bixbyite-type vanadium sesquioxide
functional: HSE06
theoretical bandgap energy: 2.22 eV
expt.: V2O3 (C2/c): band gap = 0.6 eV (at an unstated temperature)

BaCd4Al12Se9S12 (space group Cmm2)
functional: DD-RSH-CAM with spin-orbit coupling
theoretical bandgap energy: 2.99 eV

HfVTc (space group Imma)
functional: r²SCAN
theoretical bandgap energy: 0.00 eV

NiRu<sub>2</sub>Mo (space group P4/mmm)
functional: r²SCAN
theoretical bandgap energy: 0.00 eV

Rb2K3RuO6 (space group C2/m)
functional: HSE06
theoretical bandgap energy: 1.45 eV

1T-titanium diselenide
functional: RPBE
remark: it relaxed far from the starting structure
theoretical bandgap energy: 0.00 eV
expt.: band gap = 0.08 eV (1T, normal state (1x1x1), 300 K, ARPES)

In2(C2O4)(SeO3)2·4H2O (space group P-1)
functional: r2SCAN+rVV10
theoretical bandgap energy: 3.93 eV

SnWS<sub>2</sub>Se<sub>2</sub> (space group P-3m1)
functional: r2SCAN-L
theoretical bandgap energy: 0.00 eV

TiGe, thin (001)-oriented layer, approximately 9 Å thick, with Hf on the outermost Ti sites
functional: HSE06
theoretical bandgap energy: 0.00 eV

ordered Mg<sub>0.5</sub>Zn<sub>0.5</sub>SnP<sub>2</sub>O<sub>8</sub> (space group C2/m), (001) plane strained biaxially by +3%, remaining dimensions unchanged
functional: HSE06
theoretical bandgap energy: 4.46 eV

ordered AlP<sub>0.6</sub>Sb<sub>0.4</sub> (space group R3m), (10-10)-plane biaxial strain: -4.5%
functional: LDA
theoretical bandgap energy: 0.00 eV

InGaN2 (space group I-42d), -0.5% biaxial strain in the (001) plane
functional: rSCAN
theoretical bandgap energy: 0.83 eV
expt.: In0.5Ga0.5N (alloy, wurtzite, P63mc): band gap = 1.75 eV (film, 295 K, optical absorption)